Calculated properties

formula, space group, case, theory, result, lab value
rock-salt ScS, Fm-3m, spin-orbit: if heavy, r2SCAN with the coupling to phonons, "electronic heat capacity coefficient calculated with r2SCAN, after any correction for spin-orbit interaction 4.56 mJ/(mol K²)", "Sommerfeld coefficient = 5.16 mJ/(mol K²) (below 9 K, from the specific heat, on a polycrystal)"
Nb5Mo4Mn, "P4/mmm, #123", -, DFT-r2SCAN, energy above the hull (EAH) 32 meV atom⁻¹; crystal binding energy relative to isolated atoms 5.87 eV/atom; electronic density of states at the Fermi level N(E_F) 0.66 per eV per atom; Sommerfeld parameter γ from the bare DOS at E_F 15.7 mJ/(mol K²); mass density 9.11 g cm⁻³, -
Fe8Co, "I4/mmm, #139", -, DFT-r2SCAN, vib. entropy (50 K) 9.0 J/(mol K); vib. entropy (100 K) 51.3 J/(mol K); vib. entropy (200 K) 153.0 J/(mol K); vib. entropy (298 K) 229.5 J/(mol K); vib. entropy (600 K) 378.9 J/(mol K); vib. entropy (1000 K) 491.4 J/(mol K), -
Mg2Pt5ZnB2, "P4/mbm, #127", -, DFT-r2SCAN, energy above the hull (EAH) 32 meV atom⁻¹; crystal binding energy relative to isolated atoms 5.17 eV/atom; electronic density of states at the Fermi level N(E_F) 0.31 per eV per atom; Sommerfeld parameter γ from the bare DOS at E_F 7.3 mJ/(mol K²); mass density 13.63 g cm⁻³; E_form (SOC) -0.572 eV/atom, -
Hf2Zr3TaN6, C2/m, -, DFT-r2SCAN, energy above the hull (EAH) 92 meV atom⁻¹; crystal binding energy relative to isolated atoms 7.31 eV/atom; electronic density of states at the Fermi level N(E_F) 0.36 per eV per atom; Sommerfeld parameter γ from the bare DOS at E_F 10.1 mJ/(mol K²); mass density 10.65 g cm⁻³; E_form (SOC) -1.769 eV/atom, -
In2Ga3Bi2, "C2/m, #12", -, r2SCAN+rVV10, energy above the hull (EAH) 116 meV atom⁻¹; crystal binding energy relative to isolated atoms 2.69 eV/atom; electronic density of states at the Fermi level N(E_F) 0.40 per eV per atom; Sommerfeld parameter γ from the bare DOS at E_F 6.65 mJ/(mol K²); mass density 8.17 g cm⁻³; E_form (SOC) 0.094 eV/atom, -
HfFeGa5, P4/mmm, -, PBEsol+DMFT, Sommerfeld coefficient γ 7.483 mJ/(mol K²), -
W4Cu, I4/m, -, PBEsol+DMFT, Sommerfeld coefficient γ 9.430 mJ/(mol K²), -
Ti3Cd, "P63/mmc, #194", -, PBEsol+DMFT, Sommerfeld coefficient γ 22.536 mJ/(mol K²), -
Ca2HfO4, "Pbam, #55", -, "r2SCAN+rVV10, quasi-harmonic to first order, at constant pressure, with the electrons' part, if any", r2SCAN isobaric heat capacity at room temperature 141.4 J/(mol K), -
Ti12Zn3Sb, "Pmmm, #47", -, DFT-r2SCAN, energy above the hull (EAH) 19 meV atom⁻¹; crystal binding energy relative to isolated atoms 4.14 eV/atom; electronic density of states at the Fermi level N(E_F) 0.73 per eV per atom; Sommerfeld parameter γ from the bare DOS at E_F 27.5 mJ/(mol K²); mass density 5.61 g cm⁻³; E_form (SOC) -0.194 eV/atom, -
Cu3GaTe4, "Pmn21, #31", -, r2SCAN+rVV10, energy above the hull (EAH) 18 meV atom⁻¹; crystal binding energy relative to isolated atoms 3.36 eV/atom; electronic density of states at the Fermi level N(E_F) 0.55 per eV per atom; Sommerfeld parameter γ from the bare DOS at E_F 10.32 mJ/(mol K²); mass density 6.25 g cm⁻³; E_form (SOC) -0.176 eV/atom, -
AgZn2InS4, "I-42m, #121", -, DFT-r2SCAN, vib. entropy (50 K) 40.0 J/(mol K); vib. entropy (100 K) 99.2 J/(mol K); vib. entropy (200 K) 196.8 J/(mol K); vib. entropy (298 K) 266.4 J/(mol K); vib. entropy (600 K) 400.0 J/(mol K); vib. entropy (1000 K) 500.0 J/(mol K), -
La2Co2O5, Pnma, -, r2SCAN+U, isochoric molar heat capacity at 50 K 40.5 J/(mol K); isochoric molar heat capacity at 100 K 94.5 J/(mol K); isochoric molar heat capacity at 200 K 161.1 J/(mol K); isochoric molar heat capacity at 298 K 189.0 J/(mol K); isochoric molar heat capacity at 600 K 214.2 J/(mol K); isochoric molar heat capacity at 1000 K 220.5 J/(mol K), -
K2SO3 (potassium sulphite), "P-3m1, #164", -, DFT-r2SCAN, vib. entropy (50 K) 25.2 J/(mol K); vib. entropy (100 K) 68.4 J/(mol K); vib. entropy (200 K) 132.0 J/(mol K); vib. entropy (298 K) 175.8 J/(mol K); vib. entropy (600 K) 265.2 J/(mol K); vib. entropy (1000 K) 337.2 J/(mol K), -
FeCu2Al4, R-3m, -, PBEsol+DMFT, Sommerfeld coefficient γ 7.021 mJ/(mol K²), -
Mg6PtIn3, "Pnnm, #58", -, DFT-r2SCAN, energy above the hull (EAH) 60 meV atom⁻¹; crystal binding energy relative to isolated atoms 2.59 eV/atom; electronic density of states at the Fermi level N(E_F) 0.33 per eV per atom; Sommerfeld parameter γ from the bare DOS at E_F 7.8 mJ/(mol K²); mass density 5.17 g cm⁻³; E_form (SOC) -0.267 eV/atom, -
TiAgAuGa, "P4/nmm, #129", -, PBEsol+DMFT, Sommerfeld coefficient γ 13.348 mJ/(mol K²), -
PtAu3Sn6, "P21/c, #14", -, DFT-r2SCAN, energy above the hull (EAH) 54 meV atom⁻¹; crystal binding energy relative to isolated atoms 3.71 eV/atom; electronic density of states at the Fermi level N(E_F) 0.34 per eV per atom; Sommerfeld parameter γ from the bare DOS at E_F 7.9 mJ/(mol K²); mass density 10.46 g cm⁻³; E_form (SOC) -0.163 eV/atom, -
Mn7Ni, "Pmmm, #47", +3% biaxial strain parallel to (001), PBEsol+DMFT, Sommerfeld coefficient γ 61.648 mJ/(mol K²), -
ThCd2, "P6/mmm, #191", -, DFT-r2SCAN, energy above the hull (EAH) 0.0 meV atom⁻¹; crystal binding energy relative to isolated atoms 2.91 eV/atom; electronic density of states at the Fermi level N(E_F) 0.74 per eV per atom; Sommerfeld parameter γ from the bare DOS at E_F 5.19 mJ/(mol K²); mass density 9.95 g cm⁻³; E_form (SOC) -0.212 eV/atom, -
AgIn2NiBiSb, "C2, #5", -, PBEsol+DMFT, Sommerfeld coefficient γ 7.680 mJ/(mol K²), -
CoPt2Ni2, R3m, "(11-20) surface, 5.3 Å film", PBEsol+DMFT, Sommerfeld coefficient γ 106.55 mJ/(mol K²), -
YbRhCu, "Imma, #74", -, DFT-r2SCAN, energy above the hull (EAH) 0.0 meV atom⁻¹; crystal binding energy relative to isolated atoms 4.29 eV/atom; electronic density of states at the Fermi level N(E_F) 1.63 per eV per atom; Sommerfeld parameter γ from the bare DOS at E_F 11.49 mJ/(mol K²); mass density 11.33 g cm⁻³; E_form (SOC) -0.528 eV/atom, -
PrBO3 (praseodymium borate), "Pnma, #62", -, first-order quasi-harmonic phonons in HSE06 (with r2SCAN's k-mesh correction), "α_L (directional avg., 300 K, HSE06) 12.7 ppm/°C; HSE06 average coefficient of linear thermal expansion between 300 and 1000 K 13.9 ppm/°C; average Grüneisen parameter at room temperature (HSE06) 1.85; (∂P/∂T)_V at room temperature (HSE06) 4.19 MPa/K; Reuss bound on the bulk modulus at room temperature calculated with the HSE06 hybrid functional 107.2 GPa; constant-pressure heat capacity C_p at room temperature (HSE06) 84.5 J/(mol K)", -
Zr2FePd, P4/mmm, -, DFT-r2SCAN, energy above the hull (EAH) 61 meV atom⁻¹; crystal binding energy relative to isolated atoms 5.40 eV/atom; electronic density of states at the Fermi level N(E_F) 0.66 per eV per atom; Sommerfeld parameter γ from the bare DOS at E_F 6.24 mJ/(mol K²); mass density 8.12 g cm⁻³, -
NbCoGa2, P4/mmm, on the lattice of VCoGa2, PBEsol+DMFT, Sommerfeld coefficient γ 8.680 mJ/(mol K²), -
Y4Ag3Al, "Pmm2, #25", -, DFT-r2SCAN, energy above the hull (EAH) 42 meV atom⁻¹; crystal binding energy relative to isolated atoms 3.91 eV/atom; electronic density of states at the Fermi level N(E_F) 0.85 per eV per atom; Sommerfeld parameter γ from the bare DOS at E_F 15.92 mJ/(mol K²); mass density 5.93 g cm⁻³, -
Ti3B2O, C2/m, -, PBEsol+DMFT, Sommerfeld coefficient γ 4.056 mJ/(mol K²), -
MnCo3Pd, "Imm2, #44", -3.6% biaxial strain parallel to (010), PBEsol+DMFT, Sommerfeld coefficient γ 49.945 mJ/(mol K²), -
HfZr2TiO8, "Cmm2, #35", -, DFT-r2SCAN, minimum optical phonon frequency ω_min at the Γ point (imaginary modes negative) 92.07 cm-1; average linear CTE at room temperature 4.063 ppm/°C; thermodynamic Grüneisen parameter γ_th at room temperature 1.022; molar heat capacity at constant pressure and 300 K 230.2 J/(mol K); 298.15 K entropy 221.4 J/(mol K), -
Sr3Ga2Al2, "C2/m, #12", -, DFT-r2SCAN, energy above the hull (EAH) 63 meV atom⁻¹; crystal binding energy relative to isolated atoms 2.97 eV/atom; electronic density of states at the Fermi level N(E_F) 0.47 per eV per atom; Sommerfeld parameter γ from the bare DOS at E_F 7.70 mJ/(mol K²); mass density 3.62 g cm⁻³, -